DFT results

Q: What does PBEsol+DMFT give for Nb2Co7 in C2/m, #12?
A: The electronic heat capacity coefficient is 61.371 mJ/(mol K²).

Q: What does r2SCAN give for cubic lanthanum dihydride (LaH2)?
A: The energy above hull (E_hull) is 0.0 meV per atom, the energy of cohesion is 3.60 eV per atom, the DOS at E_F is 0.30 per eV per atom, the γ_band is 2.16 mJ/(mol K²) and the density ρ is 5.15 g/cm3.
Experiment gives it a Sommerfeld coefficient of 2.43 mJ/(mol K²) (down to 1.2 K, from the heat capacity) and a density of 5.14 g/cm³ (fcc).

Task: estimate the PBEsol+DMFT result for Ta2RhAuCo2Cd2 in P-4m2, #115.
Answer: electronic heat capacity coefficient 33.184 mJ/(mol K²)

Q: What does r2SCAN give for Au7In3 in which gallium replaces 7 of 18 indium atoms (remark: it fails the test of stability)?
A: The relative formation volume ΔV_f/V_elements is -3.45 %, the formation energy relative to the pure elements is -0.1413 eV/atom and the energy above the convex hull of competing phases is 0.0142 eV/atom.

Task: estimate the r2SCAN result for BeZnSn2As4 in I-4, #82.
Answer: isochoric molar heat capacity at 50 K 56.8 J/(mol K), isochoric molar heat capacity at 100 K 116.0 J/(mol K), isochoric molar heat capacity at 200 K 165.6 J/(mol K), isochoric molar heat capacity at 298 K 181.6 J/(mol K), isochoric molar heat capacity at 600 K 194.4 J/(mol K) and isochoric molar heat capacity at 1000 K 197.6 J/(mol K)

Q: What does r2SCAN give for La8CoRh2Cu in P2/m?
A: The energy above hull (E_hull) is 90 meV per atom, the energy of cohesion is 4.52 eV per atom, the DOS at E_F is 0.92 per eV per atom, the γ_band is 26.0 mJ/(mol K²) and the density ρ is 6.35 g/cm3.

Task: estimate the PBEsol+DMFT result for Zr3Nb3N4 in R32, #155.
Answer: electronic heat capacity coefficient 17.58 mJ/(mol K²)

Q: What does r2SCAN give for AlP3 in R-3m, #166?
A: The energy above hull (E_hull) is 135 meV per atom, the energy of cohesion is 3.67 eV per atom, the DOS at E_F is 0.03 per eV per atom, the γ_band is 0.32 mJ/(mol K²) and the density ρ is 2.91 g/cm3.

Task: estimate the r2SCAN result for ilmenite-type zinc metastannate (ZnSnO3).
Answer: vib. entropy (50 K) 6.5 J/(mol K), vib. entropy (100 K) 24.5 J/(mol K), vib. entropy (200 K) 65.0 J/(mol K), vib. entropy (298 K) 99.5 J/(mol K), vib. entropy (600 K) 175.5 J/(mol K) and vib. entropy (1000 K) 236.5 J/(mol K)

Q: What does PBEsol+DMFT give for WRuIrCo in Pmmm?
A: The electronic heat capacity coefficient is 5.100 mJ/(mol K²).

Q: What does r2SCAN give for NiB4 in R-3m, #166?
A: The energy above hull (E_hull) is 65 meV per atom, the energy of cohesion is 5.92 eV per atom, the DOS at E_F is 0.16 per eV per atom, the γ_band is 1.90 mJ/(mol K²) and the density ρ is 4.65 g/cm3.

Task: estimate the r2SCAN result for Fe8Zn in I4/mmm, #139.
Answer: energy above hull (E_hull) 14 meV per atom, energy of cohesion 4.30 eV per atom, DOS at E_F 0.60 per eV per atom, γ_band 12.78 mJ/(mol K²) and density ρ 7.92 g/cm3